r2SCAN+rVV10 with HSE06 band edges run on cubic BaZrO₃(100)/cubic InSb(100) heterointerface finished: valence band offset (film relative to the substrate) = -3.39 eV, conduction band offset (film relative to the substrate) = 1.20 eV
r2SCAN+rVV10 run on fcc Th(111)/CsCl-type YbIn(111) interface finished: W_sep = 2.12 J m⁻², shortest interfacial contact distance = 3.19 Å, interfacial contact potential = -0.397 eV
DFT-PBEsol run on orthorhombic Ge₂Si₇C (#44) finished: G_Hill = 59.93 GPa, Hill-averaged Young's modulus = 149.6 GPa, νH = 0.248, estimated Vickers hardness (empirical correlation) = 9.050 GPa
DFT-PBEsol run on monoclinic GaAlB₂As₄ (#8) finished: lowest zone-centre optic mode frequency (negative when imaginary) = 67.78 cm-1
r2SCAN+DMFT at 600 K with no U on the anions and a fixed double counting run on tetragonal NaCoAs (#129), double counting: fixed, bands: r2scan, kelvin: 600, wavelength: 5000 finished: band gap in the paramagnetic state (DMFT optics) = 0.0 eV, DMFT-calculated reflectivity R at λ = 5000 nm = 87 %, optical absorption coefficient α at λ = 5000 nm (DMFT) = 29.3 per μm, DMFT optical spectral weight below 0.5 eV relative to band theory = 88 %, DMFT solar absorptance of a flat surface = 57 %, DMFT luminous transmittance of a 10 nm thick metallic film = 59 %
r2SCAN+rVV10 run on trigonal PaSeSBr (#156) finished: dNN(Pa–S) = 2.65 Å, dNN(Pa–Br) = 2.75 Å, dNN(Pa–Se) = 2.91 Å
DFT (r2SCAN) run on CePt2GaSi (P4/nmm) finished: dNN(Pt–Si) = 2.36 Å, dNN(Pt–Ga) = 2.57 Å, dNN(Ce–Pt) = 3.20 Å
DFT (r2SCAN) run on N-terminated diamond(001)/VIr₃ interface finished: interfacial energy = 4.17 J m⁻²
hybrid DFT (HSE06) run on monoclinic CsRbCu₂SSe (#8), superlattice period 2 + 2 finished: mean atomic volume = 34.4 Å^3/atom
hybrid DFT (HSE06) run on tetragonal BaSr₂Sc₂O₆ (#139), (101) surface, 12.0 Å thick film finished: surface ionization potential = 5.22 eV
r2SCAN+rVV10 with HSE06 band edges run on cubic BAs(110)/monoclinic As₂Se₃(010) heterointerface finished: valence band offset (film relative to the substrate) = 0.59 eV, conduction band offset (film relative to the substrate) = 0.38 eV
DFT (r2SCAN) run on orthorhombic CaSc₂O₄ (calcium scandate) (#62) finished: mean atomic volume = 11.8 Å^3/atom; vs experimental value: volume = 12.20 Å³/atom (diffraction)